cesium sodium lanthanum arsenide Cs₂NaLaAs₂ (P4₂/nmc) by HSE06 -> calculated Eg 1.95 eV
lithium arsenide Li₃As (Fm3̄m) by evGW0 -> calculated Eg 2.27 eV
K2US4 (I4/mmm) by HSE06 -> calculated Eg 1.31 eV
Br2 Cu4 S1 (P2₁) by HSE06 -> calculated Eg 2.07 eV
InAl2P2As (I-4m2), on the lattice of GaAl2P2As by PBE -> calculated Eg 1.46 eV
N3 Na1 Si2 (Cmc2₁) by HSE06 -> calculated Eg 5.77 eV
Al1 B1 Be1 O4 (Pc) by HSE06 -> calculated Eg 7.90 eV
HfNiSi (F-43m), at 2 GPa by PBE -> calculated Eg 0.69 eV
V (Im3̄m), at 4 GPa by LDA -> calculated Eg 0.00 eV; vs measured: V (Im-3m) at ambient pressure: band gap = 0 eV (a metal, no gap)
intermetallic TiAg (P4/nmm) by AM05 -> calculated Eg 0.00 eV
aluminum nitride AlN by HSE03 -> calculated Eg 5.29 eV; vs measured: band gap = 6.2 eV (2H, 300 K)
hcp Ag (P6₃/mmc), +2% uniaxial strain along [1-100] by PBE -> calculated Eg 0.00 eV; vs measured: unstrained Ag (phase not stated): band gap = 0 eV (a metal, no gap)
intermetallic Li₂CoAl₂ (I4/mmm) by PBE -> calculated Eg 0.00 eV
manganese iodide MnI₂ (P3̄m1) by r2SCAN+rVV10 -> calculated Eg 2.47 eV; vs measured: MnI2 (P-3m1): band gap = 4.4 eV (film, 1 layer, scanning tunnelling microscopy and spectroscopy)
indium gallium arsenide InGa₅As₆ (Pmm2), +4.5% shear strain between [001] and [100] by HSE06@PBE -> calculated Eg 0.61 eV
Ag2 Al1 B1 S4 (I4̄) by HSE06 -> calculated Eg 3.23 eV
antifluorite Be2B (Fm-3m) by r²SCAN -> calculated Eg 0.00 eV
GaBNP (P-6m2) by LDA -> calculated Eg 0.72 eV
Ge1 O4 Si1 (C2) by PBE0@PBE -> calculated Eg 7.04 eV
K2SnO2 (P212121) by HSE06 -> calculated Eg 3.20 eV
Br1 I2 Rb1 (Pnma) by r2SCAN+rVV10 -> calculated Eg 2.10 eV
yttrium manganese osmium oxide YMnOsO₆ (P312) by r2SCAN+U -> calculated Eg 1.39 eV
cadmium telluride CdTe by GW (G₀W₀@PBE) -> calculated Eg 1.39 eV; vs measured: band gap = 1.56 eV (0 K)
(0001) α-quartz GeO₂ surface, 7.5 Å film by PBEsol -> calculated Eg 2.98 eV; vs measured: bulk GeO2 (hexagonal, quartz type, P3121): band gap = 6.6 eV
indium selenide In₂Se₃ (R3m) by DD-RSH-CAM with spin-orbit coupling -> calculated Eg 1.57 eV; vs measured: band gap = 1.42 eV (alpha, 3R rhombohedral, single crystal, UV-vis absorption)
Br2 F5 Fe1 Ti1 (Cmmm) by r2SCAN+U -> calculated Eg 1.63 eV
(010) Al4 As1 P1 Sb2 surface (Cm), 8.3 Å film by HSE06 -> calculated Eg 1.59 eV
Br4 Cl2 Cs2 Pd1 (I4/mmm) by HSE06 -> calculated Eg 1.35 eV
thallium vanadium chloride TlVCl₃ (Pnma) by r2SCAN+U -> calculated Eg 2.88 eV
calcium indium iodide CaInI₃ (Cmcm) by DD-RSH-CAM with spin-orbit coupling -> calculated Eg 4.00 eV
magnesium oxide MgO, +2% biaxial strain in the (111) plane, other dimensions held by HSE06@PBE -> calculated Eg 6.01 eV; vs measured: unstrained MgO (NaCl type, Fm-3m): band gap = 8.0 eV
Cs1 In1 S4 Si1 (P4/nbm) by HSE06 -> calculated Eg 4.05 eV